## lithium nickel cobalt oxide Li₄Ni₃CoO₈ (space group C2/m)
r2SCAN results
density: 4.94 g/cm³
signed distance to the hull of all other phases (positive above): 10 meV atom⁻¹
E_coh: 4.58 eV/atom
electronic DOS g(EF): 0.25 per eV per atom

## CaGeP₂S₆ (space group P2₁)
r2SCAN+rVV10 results
pressure coefficient of the mean refractive index: 61.25 10⁻³ per GPa
max. stress optical coefficient (SOC): 51.62 per TPa
maximum M2 (longitudinal acoustic mode): 230.62 10⁻¹⁵ s³/kg
largest Brillouin scattering figure of merit n⁷p²/ρv: 3413 10⁻⁹ m² s/kg

## TiGeO4 (space group P21/c), on the lattice of SnGeO4
PBE results
electron effective mass: 1.40 m₀

## YTe3 (space group P21/m)
PBE results
ΔEf: -0.81 eV/atom

## Pd-Pt-Ga compound PdPt₂Ga₆ (space group P3̄m1)
PBEsol results
density: 9.80 g/cm³
electronic DOS g(EF): 0.37 per eV per atom

## SrNa (space group Pm-3m)
PBE+SOC results
volume per atom: 44.3 Å^3/atom

## zinc-blende CdTe (space group F-43m), +2% biaxial strain in the (001) plane
PBEsol results
frequency of the lowest Γ-point optical mode (negative values denote imaginary frequencies): 136.4 cm-1
orientation-averaged phonon thermal conductivity at 300 K: 6.266 W/(m·K)
300 K lattice thermal conductivity (LTC) transverse to the c axis: 6.349 W/(m·K)
c-axis lattice thermal conductivity at 300 K: 6.100 W/(m·K)
average lattice thermal conductivity of the isotopically pure crystal at 300 K: 6.400 W/(m·K)
experiment: unstrained CdTe (F-43m): thermal conductivity = 7.5 W/(m K) (300 K), thermal conductivity = 6.3 W/(m K); unstrained CdTe (zincblende, F-43m): thermal conductivity = 0.06 W/(cm K), or 6 W/(m K)

## MoWNSi (space group Pmm2)
SevenNet-0 (machine-learned potential) results
arithmetic mean of the Voigt and Reuss shear moduli: 51.64 GPa
isotropic Young's modulus in the Voigt–Reuss–Hill (VRH) scheme: 145.4 GPa
ν (Hill average): 0.408
polycrystalline longitudinal sound velocity: 5.729 km/s
isotropic aggregate VS: 2.259 km/s
ΘD (elastic): 322.5 K